Calculated properties

PBEsol+DMFT predicts that MAX-phase GaMo2C has an electronic heat capacity coefficient γ of 5.836 mJ/(mol K²).

PBEsol+DMFT predicts that Co3Mo (Pmmn, No. 59) has an electronic heat capacity coefficient γ of 24.052 mJ/(mol K²).

PBEsol+DMFT gives GaFe3Mg2 (R-3m, No. 166) an electronic heat capacity coefficient γ of 133.20 mJ/(mol K²).

PBEsol+DMFT gives the (100) surface of YRh2As2 (P4/nmm) (4.2 Å film) an electronic heat capacity coefficient γ of 9.420 mJ/(mol K²).

PBEsol+DMFT gives Fe3MnB4 (Pmm2, No. 25) an electronic heat capacity coefficient γ of 107.60 mJ/(mol K²).

PBEsol+DMFT predicts that IrFeLaAsP (C222, No. 21) has an electronic heat capacity coefficient γ of 6.750 mJ/(mol K²).

PBEsol+DMFT gives Co3FeSc2 (R-3m, No. 166) an electronic heat capacity coefficient γ of 55.380 mJ/(mol K²).

PBEsol+DMFT gives ordered FeGa0.2Al0.8 (P4/mmm, No. 123) an electronic heat capacity coefficient γ of 11.270 mJ/(mol K²).

PBEsol+DMFT predicts that Ru3As (Pm-3n) (on the lattice of Fe3As) has an electronic heat capacity coefficient γ of 11.436 mJ/(mol K²).

PBEsol+DMFT gives NiFe7 (Fm-3m, No. 225) (remark: not the ground state) an electronic heat capacity coefficient γ of 149.92 mJ/(mol K²).

PBEsol+DMFT gives the (1 0 0) facet of CoMgGe (P4/nmm, No. 129) (5.8 Å film) an electronic heat capacity coefficient γ of 8.472 mJ/(mol K²).

PBEsol+DMFT gives PtCoRhTa (Pmmm, No. 47) (-1% uniaxial strain along [001]) an electronic heat capacity coefficient γ of 12.844 mJ/(mol K²).

PBEsol+DMFT predicts that NiVAs (Pnma, No. 62) (+2% uniaxial strain along [100]) has an electronic heat capacity coefficient γ of 3.948 mJ/(mol K²).

PBEsol+DMFT predicts that SnInAgTi (Pmmm, No. 47) (on the lattice of ZrAgInSn) has an electronic heat capacity coefficient γ of 6.624 mJ/(mol K²).

PBEsol+DMFT gives NiCoSi (Pnma, No. 62) an electronic heat capacity coefficient γ of 8.889 mJ/(mol K²).

PBEsol+DMFT predicts that Ni2YGe2 (I4/mmm, No. 139) has an electronic heat capacity coefficient γ of 8.945 mJ/(mol K²).

PBEsol+DMFT predicts that NiRu4V5 (P4/mmm, No. 123) has an electronic heat capacity coefficient γ of 45.99 mJ/(mol K²).

PBEsol+DMFT gives AuAgRuV (Pmmm, No. 47) an electronic heat capacity coefficient γ of 23.844 mJ/(mol K²).

PBEsol+DMFT gives Al2AgCo (P-3m1, No. 164) an electronic heat capacity coefficient γ of 13.832 mJ/(mol K²).

PBEsol+DMFT gives B3 TiN an electronic heat capacity coefficient γ of 2.318 mJ/(mol K²). When TiN (B1, Fm-3m) is measured, the Sommerfeld coefficient is 3.3 mJ/(mol K²) (low-temperature specific heat).

PBEsol+DMFT predicts that Ni3Ba2P3 (Immm, No. 71) has an electronic heat capacity coefficient γ of 11.856 mJ/(mol K²).

PBEsol+DMFT predicts that the (1 0 0) facet of NiS2 (Pnnm, No. 58) (4.5 Å film) has an electronic heat capacity coefficient γ of 8.025 mJ/(mol K²).

PBEsol+DMFT predicts that TaWCo4 (P63mc) has an electronic heat capacity coefficient γ of 27.726 mJ/(mol K²).

PBEsol+DMFT gives ZrHfNi2Ge4 (P4mm) an electronic heat capacity coefficient γ of 11.400 mJ/(mol K²).

PBEsol+DMFT gives Zr2TiWN4 (C2/m) an electronic heat capacity coefficient γ of 5.008 mJ/(mol K²).

PBEsol+DMFT gives L12 Pt3Ni an electronic heat capacity coefficient γ of 27.588 mJ/(mol K²).

PBEsol+DMFT gives C40 TiSi2 an electronic heat capacity coefficient γ of 3.168 mJ/(mol K²). In experiments on TiSi2 (Fddd), the Sommerfeld coefficient is 3.36 mJ/(mol K²) (from 1.6 to 22 K, from the heat capacity, on a single crystal).

PBEsol+DMFT predicts that the (101) surface of ScNiAlN (P4/nmm) (9.4 Å film) has an electronic heat capacity coefficient γ of 5.684 mJ/(mol K²).

PBEsol+DMFT gives SbRh3 (Pm-3m) an electronic heat capacity coefficient γ of 4.448 mJ/(mol K²).

PBEsol+DMFT predicts that CoCu3 (Pm-3m) has an electronic heat capacity coefficient γ of 11.212 mJ/(mol K²).

PBEsol+DMFT predicts that HfZrTi2N2 (Pm) has an electronic heat capacity coefficient γ of 8.022 mJ/(mol K²).

PBEsol+DMFT predicts that VCrMnGe (F-43m) has an electronic heat capacity coefficient γ of 17.540 mJ/(mol K²).